DFT results

monoclinic TaOCl2 (tantalum oxide dichloride) (C2/m) by HSE => computed bandgap energy 1.81 eV
Zr5GeSb3 (P63/mcm) by r²SCAN => maximum ρλ over the transport axes 32.2 ×10⁻¹⁶ Ω m²
W(110) on YAlO3(100) (orthorhombic perovskite type) by r²SCAN+rVV10 with HSE06 band edges => φ_Bn 3.05 eV
cubic Co3PtAl4 (Im-3m) by WC => density of states within about 0.2 eV of the Fermi energy 0.468 states/eV per atom, spin polarization ratio near the Fermi energy 44.67 %, maximum local spin moment 0.430 μB
hexagonal ZrTe (zirconium monotelluride) (P-6m2) by r²SCAN => B_0 100 GPa
CsCl-type barium oxide (Pm-3m) by HSE => electron effective mass m* 0.45 m_0; vs experiment: BaO (phase not stated): electron mass = 0.59 m_e (600 K, Hall mobility)
triclinic CsNa2Cu2Cl6 (P-1) by r²SCAN+rVV10 => total magnetic moment per atom 0.09 Bohr magnetons per atom
NiRh4Ga3 (Pmmm) by r²SCAN => elastic modulus c11 314 GPa, elastic modulus c12 170 GPa, elastic modulus c13 167 GPa, elastic modulus c22 357 GPa, elastic modulus c23 130 GPa, elastic modulus c33 341 GPa
trigonal SrCaAg2AsP (P-3m1) by GGA-PBEsol => volume 22.1 A^3/atom
tetragonal MnPt6In (P4/mmm) by r²SCAN => average Bader charge of Mn 1.13 e, average Bader charge of Pt -0.38 e, average Bader charge of In 1.14 e
Nb5MnAu4 (P4/mmm) by LDA => density of states within about 0.2 eV of the Fermi energy 0.953 states/eV per atom
trigonal LaMnSbO6 (P312), (11-20) surface, 10.2 Å thick film by GGA-PBEsol => maximum local spin moment 2.497 μB
MgBr2(0001) (P-3m1) grown on SrTiO3(100) (Pm-3m) by r²SCAN+rVV10 => work of interfacial separation 0.276 J m⁻², shortest distance across the interface 3.12 Å, interface dipole Δ -0.183 eV
monoclinic La3RuIn (P2_1/m) by r²SCAN => zz component of the Ru electric-field-gradient tensor in its principal axis system -15.2 ×10²¹ V/m², Ru quadrupolar asymmetry parameter η_Q 0.17, magnitude of C_Q(Ru) 169 MHz, frequency of the uppermost Ru NQR line 50.4 MHz, zz component of the In electric-field-gradient tensor in its principal axis system -0.93 ×10²¹ V/m², In quadrupolar asymmetry parameter η_Q 0.53
Rb2Ca2NpO6 (C2/m) by r²SCAN+U => Np spin moment magnitude (with SOC) 0.98 μB, total m_s (with SOC) 0.94 μB per formula unit
monoclinic WO3 (P21/c) by PET-MAD (a learned potential that was trained on r²SCAN), at its own relaxed structure and not DFT's => volume 13.5 A^3/atom; vs experiment: volume = 13.24 Å³/atom (diffraction)